DFT results

amorphous Ti79Pb21 oxide by r2SCAN+rVV10 (remark: a learned potential made the glass) => harmonic vibrational heat capacity per unit mass at 100 K 0.196 kJ/(kg K), harmonic vibrational heat capacity per unit mass at 150 K 0.296 kJ/(kg K), harmonic vibrational heat capacity per unit mass at 200 K 0.374 kJ/(kg K), harmonic vibrational heat capacity per unit mass at 250 K 0.432 kJ/(kg K), harmonic vibrational heat capacity per unit mass at 300 K 0.475 kJ/(kg K), harmonic vibrational heat capacity per unit mass at 400 K 0.530 kJ/(kg K)
CLaSc [Pmmn] by GGA-PBEsol => mean density of states in a window of roughly ±0.2 eV centred on EF 1.082 states/eV per atom, GH 21.15 GPa, E_VRH 54.64 GPa, νH 0.292, polycrystalline longitudinal elastic wave velocity vl 3.836 km/s, vt (polycrystal) 2.081 km/s
CuO3Sr2 [Immm] by SevenNet-0 (machine-learned potential) => V/N 15 A^3/atom [experiment: volume 14.54 Å³/atom (diffraction)]
amorphous tantalum-oxygen (28.6 at.% Ta and 71.4 at.% O), aluminum dopant on a tantalum site (Al_Ta), Δμ_Al = 0 (fcc), Δμ_Ta = 0 (bcc), EF − E_VBM = 0, site average by r²SCAN (remark: the same calculation in HSE06 failed its lab check; a learned potential made the glass) => ΔEf (charge state 0) 3.78 eV, ΔEf (charge state -1) 4.95 eV, ΔEf (charge state -2) 5.53 eV
CoIrMgZr [P-43m] by MACE-MPA-0 (machine-learned potential) => ΔHf -0.5 eV per atom
Be2O8P2Sr [P2_1/c] by HSE => theoretical direct band gap 7.73 eV, theoretical band-gap energy (incl. SOC) 7.73 eV
Ca4MnN8Ta3 [R-3m] by r²SCAN => plasma frequency 3.54 eV, Fermi-surface rms average of vF 4.84 ×10⁵ m/s, resistivity–mean free path product (ρλ) 20.7 ×10⁻¹⁶ Ω m², minimum plasma frequency 3.21 eV, maximum Drude plasma frequency 3.70 eV, product of resistivity and electron mean free path along the most favourable axis 19.1 ×10⁻¹⁶ Ω m²
CCsNS [Pnma] by r2SCAN+rVV10 => Pugh ratio (K/G) 2.76, longitudinal acoustic velocity 2.80 km/s, transverse wave speed cT 1.39 km/s, mean acoustic wave velocity 1.56 km/s, ΘD 157 K, κph,min 0.36 W/mK [experiment: Debye temperature 132 K (from elastic constants, from room-temperature ultrasonic elastic constants)]
Sc2CoP [Amm2] by GGA-PBEsol => V/N 16 A^3/atom
CaO6TeTi [P312], antisite tellurium on the titanium sublattice (Te_Ti) by r2SCAN with HSE06 band edges (remark: further charges may be stable) => E_ZPL (hole capture, initial charge 0) 2.87 eV, relaxation energy for hole capture in charge state 0 1.14 eV, mean phonon energy Eph for capture of a hole by the 0 charge state 61 meV, classical activation barrier to radiationless hole capture at a centre of charge 0 0.66 eV, PL peak position for radiative hole capture by the 0 charge state 1.73 eV, spectral width of the emission at T = 300 K (h⁺ capture, initial q = 0) 0.68 eV
HfZr2As2 [P4/mbm] by r²SCAN => electric field gradient Vzz at Hf -16.0 ×10²¹ V/m², EFG asymmetry (Hf) 0.00, magnitude of e²qQ/h at the Hf site 1304 MHz, maximum hafnium nuclear quadrupole resonance (NQR) frequency 279 MHz, electric field gradient Vzz at Zr 4.11 ×10²¹ V/m², EFG asymmetry (Zr) 0.62
CaPdSn [Pnma] by r²SCAN => CIELAB lightness L* 72, color coordinate a* 7, color parameter b* -5, C* (CIELAB color) 8
Ge4La3Ni4 [Immm] by r²SCAN => root-mean-square displacement of lanthanum atoms along a at 298 K 0.086 angstrom, square root of the b-axis mean-square displacement of La at 298 K 0.089 angstrom, rms thermal displacement of La atoms parallel to c at 298 K 0.091 angstrom, root-mean-square displacement of nickel atoms along a at 298 K 0.122 angstrom, square root of the b-axis mean-square displacement of Ni at 298 K 0.114 angstrom, rms thermal displacement of Ni atoms parallel to c at 298 K 0.091 angstrom
Co5Pt [P-62m] by r²SCAN => C_abs/V of a small sphere in water (400–700 nm) 10 μm²/μm³, C_abs/V of a small sphere in water (700–1350 nm) 3.5 μm²/μm³
Sr2Au4InSn3 [P-4m2] by r²SCAN => DOS(EF) (with SOC) 0.38 per eV per atom
La2NiGe2 [C2/m] by r²SCAN => plasma frequency 2.47 eV, Fermi-surface rms average of vF 2.80 ×10⁵ m/s, resistivity–mean free path product (ρλ) 26.4 ×10⁻¹⁶ Ω m², minimum plasma frequency 2.07 eV, maximum Drude plasma frequency 2.90 eV, product of resistivity and electron mean free path along the most favourable axis 21.5 ×10⁻¹⁶ Ω m²
P2Te3 [R-3m] by r2SCAN+D4 => elongation ratio of the Wulff shape 1, flatness of the equilibrium crystal shape 1.23, area-averaged γ of the equilibrium crystal shape (ECS) 0.15 J/m^2, formation energy at a particle size of 5 nm 0.229 eV per atom
IrNbPdTa [Pmmm] by r²SCAN => DOS(EF) (with SOC) 0.70 per eV per atom
Pd5Pt6Zn [Immm] by r²SCAN (remark: metallic, and in good metals electrons carry most of the heat) => Pugh ratio (K/G) 3.75, longitudinal acoustic velocity 4.30 km/s, transverse wave speed cT 1.91 km/s, mean acoustic wave velocity 2.15 km/s, ΘD 260 K, κph,min 0.74 W/mK
NbS2 [P6_3mc] by r2SCAN+rVV10 => Nb 4d PDOS at EF (states/eV/Nb atom) 1.11, S 3p PDOS at EF (states/eV/S atom) 0.14
Ga2La3Ru [Pnma] by r²SCAN => La 5d PDOS at EF (states/eV/La atom) 0.89, La 4f PDOS at EF (states/eV/La atom) 0.12, Ru 4d PDOS at EF (states/eV/Ru atom) 0.75, Ga 4s PDOS at EF (states/eV/Ga atom) 0.029, Ga 4p PDOS at EF (states/eV/Ga atom) 0.87
Zn2SnO4 [Cmmm], Ni on Sn's site by r2SCAN with HSE06 band edges (remark: further charges may be stable) => E_ZPL (hole capture, initial charge -1) 1.31 eV, relaxation energy for hole capture in charge state -1 0.46 eV, mean phonon energy Eph for capture of a hole by the -1 charge state 53 meV, Huang–Rhys factor (lower bound) for hole capture in the -1 charge state 8.7, classical activation barrier to radiationless hole capture at a centre of charge -1 0.39 eV, PL peak position for radiative hole capture by the -1 charge state 0.85 eV
InMnNNi2 [P4/mmm] by r²SCAN => ε″ (interband, 0.5 eV) 26, ε″ (interband, 0.75 eV) 26, ε″ (interband, 1 eV) 27, ε″ (interband, 1.25 eV) 22, ε″ (interband, 1.5 eV) 20, ε″ (interband, 2 eV) 15
HfTi3C2 [P-3m1] by r²SCAN => C_abs/V of a small sphere in water (400–700 nm) 14 μm²/μm³, C_abs/V of a small sphere in water (700–1350 nm) 7.8 μm²/μm³